Simulation summary

Within HSE06, Cs2TiI3Cl3 [Fmm2] is found to have a calculated direct gap E_g,dir of 1.964 eV.
Within RS-DDH, ScCuSe2 [#113] (fixed ScCuS2 cell) is found to have a calculated direct gap E_g,dir of 1.394 eV.
Within vdW-DF, Cd6S5Te [#8] is found to have a calculated direct gap E_g,dir of 0.469 eV.
BaCu2HfS4 [#23] (+1.2% [100] uniaxial strain) was studied in evGW0@r2SCAN, where its calculated direct gap E_g,dir equals 2.706 eV.
Cd4SSeTe2 [#111] was studied in HSE06, where its calculated direct gap E_g,dir equals 1.331 eV.
Within LDA, fergusonite YNbO4 [C2/c] (+2.25% shear strain between [100] and [010]) is found to have a calculated direct gap E_g,dir of 3.746 eV. As measured, unstrained YNbO4 (monoclinic fergusonite, C2/c) has a band gap of 4.56 eV (powder, 300 K, diffuse reflectance).
Within HSE06, Ba2BiAsO6 [#148] (fixed Ba2BiSbO6 cell) (remark: doubtful) is found to have a calculated direct gap E_g,dir of 3.338 eV and a hole eff. mass (directional harmonic avg.) of 0.682 m₀.
CdS [#186] (pressure: 10 GPa) was studied in HSE06, where its calculated direct gap E_g,dir equals 2.413 eV. When CdS (sphalerite, F-43m) at ambient pressure is measured, the band gap is 2.4 eV.
Within B3LYP, Ga4SbAs3 [Cm] is found to have a calculated direct gap E_g,dir of 0.763 eV. When GaAs0.75Sb0.25 (alloy, F-43m) is measured, the band gap is 1.08 eV (film, 300 K, photoemission).
Within r²SCAN, MgHfN2 [#156] is found to have a calculated direct gap E_g,dir of 3.700 eV.
Mg2Al2Te4Se [#164] (+1% [1-100] uniaxial strain) was studied in vdW-DF2, where its calculated direct gap E_g,dir equals 0.505 eV.
Within HSE06, Ga4Al3Sb4As3 [#44] is found to have a calculated direct gap E_g,dir of 1.136 eV and a hole eff. mass (directional harmonic avg.) of 0.162 m₀.
Within DD-r2SCANH, SrB2F8 [#164] is found to have a calculated direct gap E_g,dir of 14.48 eV.
Within sX-LDA, Al4CN2O [#121] is found to have a calculated direct gap E_g,dir of 3.261 eV.
InAl6P2As5 [Imm2] was studied in HSE06, where its calculated direct gap E_g,dir equals 2.007 eV.
Te2Se [#160] ((0001) plane strained biaxially by +2.4%) was studied in GW (G0W0 from HSE06), where its calculated direct gap E_g,dir equals 0.871 eV.
Ti2SnSSe5 [#156] was studied in HSE06+D3(BJ), where its calculated direct gap E_g,dir equals 0.498 eV.
La8As4Sb3P [#139] (+4.5% [001] uniaxial strain, lateral dimensions fixed) was studied in PBE0, where its calculated direct gap E_g,dir equals 0.352 eV.
Within vdW-DF-cx, LiInSi2O6 [#21] is found to have a calculated direct gap E_g,dir of 3.886 eV.
C2H5F6N2Bi [#14] (fixed C2H5F6N2Sb cell) was studied in HSE06+D3, where its calculated direct gap E_g,dir equals 4.663 eV.
Within HSE06+D3, C2H8N2 [#14] is found to have a calculated direct gap E_g,dir of 5.792 eV.
Mg2CdSe2Te [#36] was studied in PBEsol+D3, where its calculated direct gap E_g,dir equals 1.858 eV.
Within DD-r2SCANH, GaAl2N3 [P4/nmm] (at 20 GPa) is found to have a calculated direct gap E_g,dir of 5.065 eV. When GaAl2N3 (alloy, P63mc) is measured, the band gap is 4.87 eV (film, optical transmittance and reflectance).